DFT results

Within GGA-PBEsol, NbP3 in Pnma is found to have a cell volume per atom of 17.1 Å^3/atom.
Within r²SCAN, Be2BC in P-3m1 is found to have a mass per unit volume of 2.59 g/cc, an E_coh per atom of 5.30 eV per atom and a DOS at the Fermi level of 0.01 per eV per atom.
Al2NiTa in I4/mmm, No. 139 was studied in PET-OMat-S (machine-learned potential), where its lowest optical-branch frequency at the BZ center (negative for an imaginary mode) equals 40.56 cm⁻¹.
VFeF8 in C2/m, No. 12 was studied in r2SCAN+rVV10, where its calculated E_gap equals 2.41 eV.
Within r2SCAN+U, Hg2GeO4 in Fddd, No. 70 is found to have a cell volume per atom of 14.8 Å^3/atom. Experiment gives it a volume of 14.35 Å³/atom (diffraction).
Within r2SCAN+rVV10, RbSbS2 in C2/c, No. 15 is found to have a cell volume per atom of 31.6 Å^3/atom. In experiments on RbSbS2 (P1), the volume is 29.52 Å³/atom (diffraction).
Within HSE, the perovskite ZrBaS3 (001) surface in Pnma, No. 62 (10.5 Å film) (remark: doubtful: a label or description may not fit the structure that was computed) is found to have a calculated lowest direct band-gap energy E_dir of 1.835 eV. Experiment gives bulk ZrBaS3 (distorted perovskite, Pnma) a band gap of 1.83 eV (powder, diffuse reflectance and transmittance).
ordered Na0.5Li0.5AuGe in Imm2, No. 44 was studied in r²SCAN, where its magnetization M equals 0.00 Bohr magnetons per atom.